First-principles data

Crystal & Space group & System & Method & Remark & Result & experiment \\
\hline
Ca₃UO₆ & R3̄, rhombohedral & - & DFT-r2SCAN & - & mean atomic volume 15.2 A^3/atom & Ca3UO6 (P21): volume = 14.16 Å³/atom (diffraction) \\
rock-salt NaCl & - & - & DFT-PBEsol & - & bulk modulus K 26 GPa & bulk modulus = 23.8 GPa (adiabatic) \\
In₇GaP₆As₂ & Pm, monoclinic & - & DFT-PBE & - & E_f -0.28 eV/atom & - \\
Mg2TcO4 & Imm2 & - & DFT-r2SCAN & - & ρ 4.59 g/cc; energy above the convex hull of competing phases -7 meV/atom; atomization energy per atom 5.43 eV/atom & - \\
Zr2Nb2MoAl & Ama2 & - & linear response in r2SCAN & - & EPC constant λ calculated with r2SCAN 1.03 & - \\
TaVCN & P3m1, trigonal & on the lattice of TaNbCN & WC & - & calculated band gap 0.00 eV & - \\
CsAlI₄ & P6₂22, hexagonal & - & DFT-PBE & - & mean atomic volume 70.3 A^3/atom & - \\
crystal of MoS₂ grown at anion share 1 and a temperature of 800 °C, with niobium doping of 10^19.3 per cm³ & - & - & VASP (PBEsol) & - & log10 of the hole concentration in cm⁻³ 18.78; log10 of the solid solubility limit in atoms/cm³ 20.70; solute supersaturation Δμ -0.749 eV & - \\
Ti₄VN₅ & Immm, orthorhombic & (001) surface plane, 7.4 Å film & DFT-PBEsol & - & N(E) within ~0.2 eV of EF 0.715 states/eV per atom & - \\
TlOCl & Pmmn, orthorhombic & (001) surface plane & HSE06, with the vacuum from r2SCAN+rVV10 & - & HSE06 ionization potential of the most stable surface 8.41 eV; surface electron affinity χ calculated with HSE06 6.55 eV & - \\
Sc₂Ti₂Ru₇As₆ & Fmmm, orthorhombic & - & DFT-r2SCAN & - & shear modulus μ 94 GPa; tensile modulus 243 GPa & - \\
Ta₂NbN₃ & P6̄, hexagonal & - & DFT-PBE & doubtful & N(E) within ~0.2 eV of EF 0.104 states/eV per atom & - \\
Rb₂LiRhBr₆ & P3̄m1, trigonal & - & DFT-r2SCAN & - & clamped-ion dielectric permittivity ε(∞) 3.61 & - \\
ordered Ta₁.₅Nb₀.₅C & P3m1, trigonal & - & PET-OMat-S (machine-learned potential) & - & Voigt–Reuss–Hill shear modulus 107.2 GPa; E_Hill 277.8 GPa; elastic stiffness constant C11 412.9 GPa; elastic stiffness constant C12 116.0 GPa; elastic stiffness constant C13 136.8 GPa; elastic stiffness constant C33 435.3 GPa & - \\
wurtzite InN & P6₃mc, hexagonal & (101̄0) surface plane, 6.1 Å film & CHGNet 0.3.0 (machine-learned potential) & - & surface energy per unit area 0.65 J/m² & - \\
Mg₂Si & Fm3̄m, cubic & +3% uniaxial strain along [001], other dimensions held & DFT-PBEsol & - & mean distance to the closest neighbouring atom 2.765 Å; shortest bond length from Mg to its first coordination sphere 2.765 Å; distance from Mg to its farthest first-shell neighbor 2.765 Å & - \\
Pd4Al5Si3 & P-43m & wavelength: 585, thickness: 10 & DFT-PBEsol & - & lowest of the three principal plasma energies 6.16 eV; ratio of the second-largest to the largest principal plasma energy 1; width of the transparency window above the lowest plasmon 0.00 eV; reflectance (585 nm) 33 %; localized surface plasmon resonance quality factor −ε1/ε2 at 585 nm 0.16; lightness index L* 65 & - \\
AlBN₂ & R3m, rhombohedral & - & MS2 & - & calculated lowest direct bandgap 4.186 eV & - \\
Na2S & Pnma & (001) surface, 4.2 Å film & DFT-PBEsol & - & mean distance to the closest neighbouring atom 2.625 Å; vertical distance between the film's topmost and bottommost nuclei 2.369 Å; shortest nearest-neighbor distance 2.620 Å & - \\
Rb2CdSiTe4 & I-42m & - & r2SCAN+rVV10 & without LO-TO splitting & ω_max(Γ) 342 1/cm & - \\
Na₃Li₅Si₂O₈ & Cc, monoclinic & - & DFT-r2SCAN & - & magnetic moment 0.00 Bohr magnetons per atom & - \\
AlIBr4 & C2 & - & rev-vdW-DF2 & - & ρ 3.69 g/cc; energy above the convex hull of competing phases 47 meV/atom & - \\
Rb2Te & Fm-3m & on the lattice of Rb2Se & DFT (LDA) & - & average electron effective mass 0.28 m0 & - \\
beta-cristobalite-type GeO₂ & I4̄2d, tetragonal & - & DFT-PBEsol & doubtful & linear CTE α_avg (300 K) 3.598 10⁻⁶/K; heat-capacity-weighted average of the mode Grüneisen parameters at 300 K 0.156 & GeO2 (amorphous): linear thermal expansion coefficient = 7.7 10⁻⁶/K (mean coefficient), Grüneisen parameter = 0.2 (293 K) \\
CrVO₄ & P4̄2₁m, tetragonal & +2.4% biaxial strain in the (100) plane & DFT-r2SCAN & - & magnetic moment 0.50 Bohr magnetons per atom & - \\
InBPSb & P3m1, trigonal & - & rSCAN & - & calculated band gap 0.44 eV & - \\
NiAs-type VP & P6₃/mmc, hexagonal & - & DFT-r2SCAN & - & E_f -0.92 eV/atom & formation enthalpy = -255.2 kJ/mol (298 K) \\
LaBe2C2 & P4/mbm & - & DFT-r2SCAN & - & ρ 4.57 g/cc; energy above the convex hull of competing phases 203 meV/atom; density of states at the Fermi energy 0.55 per eV per atom & - \\
RbCr4O8 & I4/m & - & DFT-PBE & - & maximum local moment m_max 1.89 μ_B; spontaneous magnetization 0.72 T; modulus of the electron spin polarization P(EF) 100 %; magnetic energy difference ΔE = E_other − EFM (lowest-energy other order) 22 meV per magnetic atom & - \\
ThNi₂Zn₃ & P6/mmm, hexagonal & element: Zn & PBEsol, harmonic & - & lowest non-acoustic phonon frequency at Γ using the PBEsol functional (negative values denote imaginary modes) 108 1/cm; highest Γ-point phonon frequency without LO-TO splitting (PBEsol) 273 1/cm; PBEsol-calculated frequency of the lowest-lying cell-doubling phonon (negative for an unstable mode) 76 1/cm; most negative phonon frequency (PBEsol, 0 if no imaginary modes) 0 1/cm; highest phonon frequency calculated with PBEsol 287 1/cm; average phonon frequency (PBEsol) 143 1/cm & - \\
hexagonal close-packed Na & - & - & DFT-PBE & - & ΘD (elastic) 197.1 K & Debye temperature = 159 K (hcp, calorimetric) \\
Ge₂O₃ & R3̄, rhombohedral & - & DFT-HSE06 & - & calculated band gap 4.04 eV & - \\